DFT results

We ran DFT-PBEsol on baria (BaO) [No. 194] and found that its lowest ω_opt(Γ) (< 0 if imaginary) is 75.69 cm-1, its average linear thermal expansion coefficient at room temperature is 9.629 ×10⁻⁶ K⁻¹, its α_⊥c(300 K) is 5.395 ×10⁻⁶ K⁻¹, its c-axis coefficient of thermal expansion (CTE) at room temperature is 18.10 ×10⁻⁶ K⁻¹, its Grüneisen parameter at room temperature is 1.136 and its heat capacity C_p at room temperature is 46.80 J/(mol K). As measured, BaO (B1, Fm-3m) has a linear thermal expansion coefficient of 17.8 10⁻⁶/K (293 to 1148 K). As measured, BaO (Fm-3m) has a Grüneisen parameter of 1.56 and a heat capacity of 47.4 J/(mol K) (298.15 K).
We ran PBEsol+DMFT at 600 K with a fixed double counting, paramagnetic on CoSi [Pnma] and found that its PM-state E_gap (DMFT) is 0.0 eV, its mass enhancement m*/m from DFT+DMFT is 1.50, its Sommerfeld coefficient γ per formula unit from DMFT is 5.3 mJ/(mol K²), its max. local √⟨m_z²⟩ (DMFT) is 1.34 μ_B and its largest dynamically screened local magnetic moment along a single axis in the paramagnetic phase (DMFT) is 0.20 μ_B. When CoSi (P213) is measured, the Sommerfeld coefficient is 1 mJ/(mol K²) (at a low temperature, from the heat capacity, on a single crystal).
We ran r2SCAN, quasi-harmonic to first order, at constant pressure, with the electrons' part, if any on Ta2Ca4O9 [No. 165] and found that its heat capacity at constant pressure at room temperature (r2SCAN) is 296 J/(mol K).
When CoRuRh6 [P4/mmm] is calculated with DFT (r2SCAN), the ΔE_hull is 27 meV/atom, the cohesive energy (E_coh) is 5.44 eV/atom, the Fermi-level density of states is 0.95 per eV per atom, the bare electronic specific heat coefficient γ is 18.00 mJ/(mol K²) and the mass per unit volume is 12.01 g/cm³.